Calculated properties

| crystal | space group | case | theory | V/N [Å3/atom] | lab value |
|---|---|---|---|---|---|
| Pb3O4 | #135 | - | r2SCAN meta-GGA | 19 | volume = 18.20 Å³/atom (293 K, diffraction) |
| Si2(NH3)O4 | #146 | - | HSE06 hybrid DFT | 10 | - |
| c-BP | - | under 5 GPa | GGA-PBEsol | 11 | BP (F-43m) at ambient pressure: volume = 11.77 Å³/atom (diffraction) |
| TcAuZn2 | #123 | - | r2SCAN meta-GGA | 15 | - |
| YCd2AuSe4 | P-3m1 | - | r2SCAN meta-GGA | 30 | - |
| Ca3ErGa2 | #26 | without spin polarization | r2SCAN meta-GGA | 28 | - |
| Ca3As2 | #164 | - | r2SCAN+rVV10 | 28 | - |
| TmAgPo2 | #113 | - | r2SCAN+rVV10 | 30 | - |
| MgCuAl2 | #63 | - | GGA-PBEsol | 16 | volume = 16.55 Å³/atom (diffraction) |
| LaMg2NiIn2 | Cmcm | - | r2SCAN meta-GGA | 23 | - |
| U2TaWN6 | #12 | - | r2SCAN meta-GGA | 12 | - |
| rock salt AgCl | #225 | under 4 GPa | r2SCAN meta-GGA | 20 | AgCl (Fm-3m) at ambient pressure: volume = 21.33 Å³/atom (diffraction) |
| face-centered cubic Pd | - | under 6 GPa | r2SCAN meta-GGA | 14 | Pd (Fm-3m) at ambient pressure: volume = 14.71 Å³/atom (diffraction) |
| LiSbBr6 | #148 | - | r2SCAN+rVV10 | 28 | - |
| AgO2 | P42/mmc | - | r2SCAN meta-GGA | 16 | - |
| Pt2PbSb | P-6m2 | - | r2SCAN meta-GGA | 22 | - |
| Na2Au | #191 | - | r2SCAN meta-GGA | 21 | Na2Au (I4/mcm): volume = 25.31 Å³/atom (diffraction) |
| BeB2O4 | #82 | - | GGA-PBE | 7 | - |
| CsK3O(NO2)2 | #71 | - | r2SCAN meta-GGA | 21 | - |
| SnBrF | Pnma | - | r2SCAN+rVV10 | 24 | - |
| SrAlGeH | #156 | - | r2SCANh | 20 | - |
| MoAg2 | Immm | - | EAM (force field) | 17 | - |
| LiTlGe | #216 | - | PET-OMAD-S (machine-learned potential) | 22 | - |
| BaCd2 | Fd-3m | - | r2SCAN+rVV10 | 30 | - |
| GaIn2P3 | #156 | - | PET-OMAD-S (machine-learned potential) | 24 | - |
| LaPt3S4 | Pm-3n | - | r2SCAN meta-GGA | 19 | - |
| lucabindiite (KAs4O6Cl) | - | - | r2SCAN+rVV10 | 17 | volume = 17.68 Å³/atom (diffraction) |
| FeB-type LaSi | Pnma | - | DFT-LDA | 25 | volume = 25.16 Å³/atom (diffraction) |
| Mg3Sb2 | P-3m1 | at 3 GPa | revPBE | 26 | Mg3Sb2 (P-3m1) at ambient pressure: volume = 26.18 Å³/atom (diffraction) |
| Au | Fm-3m | - | DFT-LDA | 17 | volume = 16.96 Å³/atom (diffraction) |
| K3As7 | #1 | - | r2SCAN+rVV10 | 33 | - |
| spinel LiCrGeO4 | #74 | - | r2SCAN+U | 10 | - |